DFT results

With DFT-r2SCAN, we obtain for cubic Pd2SbTe [Fm-3m] an E_form of -0.14 eV per atom.
Calculations on tetragonal LuCuOSe [P4/nmm] with r²SCAN+rVV10 yield a volume per atom of 15.6 Å³/atom.
With DFT (LDA), we obtain for zincblende AlP a volume per atom of 20.1 Å³/atom.
Calculations on RuPo2 [R3] with r²SCAN+rVV10 yield a total magnetic moment per atom of 0.00 μB per atom.
Calculations on alpha-HC(NH2)2SnI3 [Amm2] with r²SCAN+rVV10 yield a density of 3.56 g/cm3, a formation energy ΔEcp relative to the most competing phases of 61 meV/atom and a cohesive energy (E_coh) of 3.43 eV per atom.
With DFT-r2SCAN, we obtain for tetragonal LuPd2 [I4/mmm] a volume per atom of 18.1 Å³/atom.
Calculations on rocksalt NbC [Fm-3m] with DFT-PBE yield a mean density of states in a window of roughly ±0.2 eV centred on EF of 0.370 states/eV per atom, an average Fermi velocity of 8.059 10⁵ m/s, an intraband plasma frequency ωp (isotropic average) of 7.425 eV and a (ρλ)_avg over directions of 7.214 10⁻¹⁶ Ω m².
Calculations on wurtzite BP [P6_3mc] (-1% biaxial strain in the (0001) plane) with DFT-PBEsol yield a strain energy of 3.524 meV/atom and a ⟨σ∥⟩ (tension positive) of -4.925 GPa.
With SevenNet-0+D3(BJ) (machine-learned potential), we obtain for InAsO4 [P3121] (remark: without LO-TO splitting) a highest-frequency Γ mode without LO–TO splitting of 843 1/cm.
Calculations on Ti2CGe MAX phase [P63/mmc] (+0.75% uniaxial strain along [0001]) with DFT-PBEsol yield a unit-cell parameter a of 3.047 Å, a lattice parameter c of 12.98 Å, a density of 5.739 g/cm3, a mean nearest-neighbour (NN) spacing of 2.262 Å, a distance from titanium to the closest atom in its first coordination shell of 2.105 Å and a longest Ti bond length in the first coordination shell of 2.105 Å. Measurements on unstrained Ti2CGe (H-phase, P63/mmc) find a density of 5.64 g/cm³ (X-ray density, X-ray diffraction). Measurements on unstrained Ti2CGe (P63/mmc) find a = 3.078, c = 12.934 Å (298 K).
Calculations on trigonal Li6Al3As [P-3m1] with DFT-PBE yield a density of 2.02 g/cm3, a formation energy ΔEcp relative to the most competing phases of 29 meV/atom, a cohesive energy (E_coh) of 2.66 eV per atom and a density of states at the Fermi level of 0.18 per eV per atom.
Calculations on tetragonal TlAlSe2 [I4/mcm] with a calculation of effective masses (r²SCAN on HSE06+D3's structure, without spin-orbit coupling) yield a minimum eigenvalue of the hole effective-mass tensor of 0.35 m₀, an effective hole mass mh* along the direction of largest mass of 4.89 m₀, a vertical energy spacing from the valence band edge to the next band below of 0.82 eV, a smallest splitting between the lowest and next conduction bands near the conduction band minimum of 2.80 eV, a smallest energy separation to the next band among states near the valence band maximum of 0.65 eV and an average effective mass of the heavier carrier (r2SCAN) of 0.51 m₀.
With WC, we obtain for Nb3Ag [Cmmm] (on the lattice of Mo3Ag) a mean density of states in a window of roughly ±0.2 eV centred on EF of 0.676 states/eV per atom and an average Fermi velocity of 4.837 10⁵ m/s.
With PET-MAD-S 1.6 (machine-learned potential), we obtain for cubic WRu2Al [Fm-3m] a bulk modulus of 224 GPa.
Calculations on orthorhombic Tl2Hg3Se4 [Pnma] with r²SCAN+rVV10 yield a total magnetic moment per atom of 0.00 μB per atom.
With r²SCAN+rVV10, we obtain for tetragonal Mg2SnSe4 [I-4] a density of 4.17 g/cm3, a formation energy ΔEcp relative to the most competing phases of 58 meV/atom and a cohesive energy (E_coh) of 3.53 eV per atom.
Calculations on tetragonal UNi4B2 [P4_2/mnm] with DFT-r2SCAN yield a total magnetic moment per atom of 0.24 μB per atom.
Calculations on monoclinic Na2Ge3P3 [C2/m] with r²SCAN+rVV10 yield a density of 3.34 g/cm3, a formation energy ΔEcp relative to the most competing phases of -18 meV/atom and a cohesive energy (E_coh) of 3.45 eV per atom.
With PBE+D3(BJ), we obtain for 1T-SnS2 (+0.75% biaxial strain in the (0001) plane) an effective mass of electrons of 0.38 m₀.
With r²SCAN+rVV10, we obtain for Li7AuN2 [Cmmm] an electron effective mass for density of states calculations of 0.31 m₀, a minimum directional electron effective mass of 0.05 m₀, a maximum directional electron effective mass of 3.32 m₀, an energy of the next band above the CBM at the same k-point, relative to the CBM of 2.31 eV, a density of states effective mass of holes mdh of 0.38 m₀ and a minimum eigenvalue of the hole effective-mass tensor of 0.12 m₀.
With DFT-r2SCAN, we obtain for ScMgB [P-3m1] a volume per atom of 16.7 Å³/atom.
With DFT-PBE, we obtain for rhombohedral ordered CdS0.5Te0.5 [R3m] a volume per atom of 30.9 Å³/atom.
With a learned potential, harmonic, on a structure that the potential relaxed and DFT didn't, we obtain for monoclinic Ca2PbMoO6 [Pc] a lowest Γ-point optical phonon frequency from a machine-learned potential (negative if imaginary) of 52 1/cm, a highest Γ-point phonon frequency without LO-TO splitting (machine-learning potential) of 805 1/cm, a MLIP-predicted frequency of the softest cell-doubling mode (negative for an unstable mode) of 39 1/cm, a frequency of the most unstable phonon mode with a machine-learned interatomic potential (negative, or 0 if all modes are stable) of 0 1/cm, a phonon ω_max (MLIP) of 834 1/cm and a first moment of the normalised phonon DOS from a machine-learned potential of 321 1/cm.
With DFT-r2SCAN, we obtain for Cs3AuSn4 [Pmmn] an E_form of -0.43 eV per atom.
With DFT-r2SCAN, we obtain for rhombohedral NaAsF6 [R3] an E_form of -2.54 eV per atom.
With PBEsol+D3(BJ), we obtain for an isolated sheet of brucite-type H2CdO2 (3 layers) a harmonic mean of the directional hole effective masses of 1.013 m₀.
With LDA (VWN), we obtain for an isolated sheet of rhombohedral TaS2 [R-3m] (2 layers) (remark: doubtful: it includes the strain energy of another functional's geometry) a cleavage energy of 0.25 J/m².
With r²SCAN+rVV10, we obtain for tetragonal KNaAl2Te4 [P4/mcc] a total magnetic moment per atom of 0.00 μB per atom.
With DFT-PBE, we obtain for cubic HfVF6 [Fm-3m] a density of 4.15 g/cm3, a formation energy ΔEcp relative to the most competing phases of -21 meV/atom and a cohesive energy (E_coh) of 5.65 eV per atom.
Calculations on monoclinic Lu2O3 [C2/m] with DFT-PBE yield a volume per atom of 13.2 Å³/atom. Experiment gives Lu2O3 (I213) a volume of 14.02 Å³/atom (diffraction).
Calculations on orthorhombic B2NP [Amm2] (-4.5% uniaxial strain along [100]) with PBE+D3 yield a strain energy of 32.10 meV/atom and a σ (uniaxial, tension positive) of -20.60 GPa.
Calculations on tetragonal BaNb2O6 [P4] with DFT-HSE06 yield a calculated bandgap energy of 3.94 eV. Experimentally, BaNb2O6 (C2221) has a band gap of 3.84 eV (powder, diffuse reflectance).